With DFT (r2SCAN), we obtain for FeRh<sub>2</sub>Cu (#123) a formation energy of -0.1 eV per atom.

With r2SCAN+rVV10, we obtain for tantalum triselenide (#11) a wavelength (dip in reflectance) of 470 nm and a reflectance (dip in reflectance) of 29 %.

Calculations on BaYAuTeSe<sub>2</sub> (#63) with r2SCAN+rVV10 yield a field gradient Vzz (Ba) of 2.55 ×10²¹ V/m², a field gradient's asymmetry (Ba) of 0.65, a quadrupole coupling size (Ba) of 14.5 MHz, a highest NQR line (Ba) of 7.77 MHz, a field gradient Vzz (Y) of 3.04 ×10²¹ V/m² and a field gradient's asymmetry (Y) of 0.04.

With DFT (r2SCAN), we obtain for BaY2Ga6 (P6/mmm) a wavelength (dip in reflectance) of 510 nm and a reflectance (dip in reflectance) of 39 %.

Calculations on NaMnCl3 (R-3) with r2SCAN+U yield an elastic constant (C11) of 52.5 GPa, an elastic constant (C12) of 25.5 GPa, an elastic constant (C13) of 20.9 GPa, an elastic constant (C33) of 43.7 GPa, an elastic constant (C44) of 13.1 GPa and an elastic constant (C14) of -0.6 GPa.

With DFT (r2SCAN), we obtain for Sr<sub>2</sub>Al<sub>2</sub>O<sub>5</sub> (#46) a distance to the next valence band of 0.35 eV.

Calculations on an antimony self-interstitial (Sb<sub>i</sub>) in YSbS<sub>3</sub> (#11) with r2SCAN+rVV10 with HSE06 band edges (remark: further charges may be stable) yield a transition level above valence band (+3/+1) of 0.65 eV and a transition level below conduction band (+3/+1) of 0.74 eV.

Calculations on ordered HfSSe<sub>0.5</sub>Te<sub>0.5</sub> (#8) (under 1 GPa) with r2SCAN+D3(BJ) yield a volume of 25 Å³ per atom.

With HSE06+SOC, we obtain for Si0.09375Ge0.90625/Al0.6875Ga0.3125As0.9375Sb0.0625 on Ge(110) (remark: this method failed a lab check: barrier for electrons) an electron barrier from the first layer into the second of 0.160 eV.

With r2SCAN and HSE06, we obtain for Sr2GdSbO6 (P21/c) a strongest infrared line of 352 cm-1, a strongest infrared line's intensity of 990 km/mol, a total infrared intensity of 7879 km/mol and a highest polar longitudinal frequency of 708 cm-1.

Calculations on PbHfO3 (Ima2) (+1.5% shear strain between [001] and [010]) with PET-MAD-S 1.6 (machine-learned potential) yield an energy relative to the unstrained cell of 0.510 meV/atom and a shear stress of 0.741 GPa.

Calculations on NaCa<sub>3</sub>RuO<sub>6</sub> (#167) with r2SCAN shifted to the HSE06 gap yield a refractive index at long wavelengths of 2.15, an electronic permittivity of 4.61, a refractive index at 589 nm of 2.29, a birefringence at long wavelengths of 0.043, a birefringence at 589 nm of 0.063 and a Abbe number of 7.7.

Calculations on vanadium substituting for germanium in ordered GeSe<sub>0.5</sub>S<sub>0.5</sub> (#26) (2b site (0.5, 0.36, 0.25), under growth conditions most favorable to the defect) with r2SCAN+rVV10 with HSE06 band edges (remark: further charges may be stable) yield a formation energy with Fermi level at valence band top (charge +3) of 2.15 eV, a formation energy with Fermi level at valence band top (charge +2) of 1.58 eV, a formation energy with Fermi level at valence band top (charge +1) of 1.31 eV, a formation energy with Fermi level at valence band top (charge 0) of 1.46 eV, a formation energy with Fermi level at valence band top (charge -1) of 2.86 eV and a formation energy with Fermi level at valence band top (charge -2) of 4.08 eV.

With r2SCAN+rVV10 shifted to the HSE06 gap, we obtain for Fr<sub>2</sub>NaAcCl<sub>6</sub> (#225) a refractive index at long wavelengths of 1.67, an electronic permittivity of 2.80, a refractive index at 589 nm of 1.70, a Abbe number of 46, an onset of direct absorption at 1 per μm of 6.47 eV and a calculated onset above band gap of 0.22 eV.

Calculations on non-crystalline Se-In-Sb (18 at.% In and 6 at.% Sb, balance Se) with r2SCAN+rVV10 (remark: a learned potential made the glass) yield a density of 5.01 g/cm³.

Calculations on ordered Ti<sub>2</sub>Ge<sub>0.5</sub>Si<sub>0.5</sub>C (#187) with DFT (r2SCAN) yield a field gradient Vzz (C) of 0.17 ×10²¹ V/m² and a field gradient's asymmetry (C) of 0.00.

Calculations on ordered CaAuAs<sub>0.5</sub>P<sub>0.5</sub> (#187) with DFT (r2SCAN) yield an elastic constant (C11) of 165 GPa, an elastic constant (C12) of 89.5 GPa, an elastic constant (C13) of 28.5 GPa, an elastic constant (C33) of 90.4 GPa and an elastic constant (C44) of 26.8 GPa.

Calculations on the F-43m CdS (110)/P2/c Lu<sub>2</sub>WO<sub>6</sub> (001) interface with r2SCAN+rVV10 yield a work of separation of 0.84 J/m², a shortest distance across of 2.11 Å and an interface dipole of 0.76 eV.

Calculations on C<sub>14</sub>H<sub>9</sub>BrN<sub>2</sub>O<sub>2</sub> (#4) with r2SCAN+rVV10 yield a field gradient Vzz (Br) of 73.8 ×10²¹ V/m², a field gradient's asymmetry (Br) of 0.12, a quadrupole coupling size (Br) of 551 MHz and a highest NQR line (Br) of 276 MHz.

Calculations on β-niobium oxynitride with r2SCAN+rVV10 yield a calculated least direct gap of 2.09 eV. When NbON (P21/c) is measured, the band gap is 2.1 eV (film).

Calculations on K3Bi3HfSe8 (R-3m) (at 300 K) with r2SCAN+rVV10 yield a lattice thermal conductivity of 1.4 W/(m K), an isotopically pure lattice thermal conductivity of 1.4 W/(m K), a lattice thermal conductivity in 100 nm grains of 1.1 W/(m K), a lattice thermal diffusivity of 1.1 mm²/s, an isochoric heat capacity of 1.30 MJ/(m³ K) and a heat capacity weighted anharmonic linewidth percent of frequency of 3.9.

With r2SCAN+rVV10, we obtain for SrCa<sub>2</sub>Zn<sub>2</sub>Si<sub>2</sub> (#166) a bulk modulus of 41 GPa.

Calculations on Ca3Au4In2Ga2 (P-3m1) with DFT (r2SCAN) yield a plasma frequency of 4.75 eV, a rms Fermi velocity of 6.71 ×10⁵ m/s, a resistivity times mean free path of 15.9 ×10⁻¹⁶ Ω m², a lowest plasma frequency of 4.37 eV, a highest plasma frequency of 4.94 eV and a resistivity times mean free path along best axis of 14.9 ×10⁻¹⁶ Ω m².

Calculations on amorphous Bi66Nb34 oxide with r2SCAN+rVV10 (remark: a learned potential made the glass; this method failed its lab check; its conductivities tend to be low) yield a Allen-Feldman thermal conductivity (600 K) of 0.649 W/(m K).

Calculations on BaCrF6 (C2/m) with r2SCAN+U shifted to the HSE06 gap yield a refractive index at long wavelengths of 1.63, an electronic permittivity of 2.65, a refractive index at 589 nm of 1.65, a birefringence at long wavelengths of 0.076, a birefringence at 589 nm of 0.087 and a Abbe number of 30.

With r2SCAN+rVV10, we obtain for CaGaSb (Pnma) a field gradient Vzz (Ca) of 0.79 ×10²¹ V/m², a field gradient's asymmetry (Ca) of 0.80, a quadrupole coupling size (Ca) of 0.781 MHz, a highest NQR line (Ca) of 0.156 MHz, a field gradient Vzz (Ga) of -4.56 ×10²¹ V/m² and a field gradient's asymmetry (Ga) of 0.42.

Calculations on SrHf4(AsO4)6 (R-3) with DFT (r2SCAN) yield an isochoric specific heat at 298 K of 0.389 J/(g K).

Calculations on a self-trapped hole polaron in Cu<sub>2</sub>GaBS<sub>4</sub> (#82) with DFT (r2SCAN) (remark: no self-trapped carrier was found) yield a trapping energy of 0.00 eV.

Calculations on Sr2MgWO6 (Fm-3m) with DFT (r2SCAN) yield a formation energy of -3.0 eV per atom.

With DFT (r2SCAN), we obtain for the 99Ru nuclear gamma resonance (NGR) spectrum of BaNiRu<sub>2</sub>O<sub>8</sub> (#12) an isomer shift against Ru metal (Ru) of 0.41 mm/s, a quadrupole coupling (Ru) of 0.33 mm/s, a field gradient Vzz (Ru) of 4.26 ×10²¹ V/m² and a field gradient's asymmetry (Ru) of 0.22.

Calculations on YAuO2 (R-3m) with DFT (r2SCAN) yield a net magnetic moment of 0.0 μB per atom.

Calculations on an interstitial copper atom (Cu<sub>i</sub>) in Bi<sub>10</sub>Mo<sub>3</sub>O<sub>24</sub> (#5) with r2SCAN, against HSE06's band edges yield a defect's donor level, below the conduction-band bottom of 0.87 eV, a defect's deepest level, from the nearer band edge of 1.67 eV and a defect's acceptor level, above the valence-band top of 2.95 eV.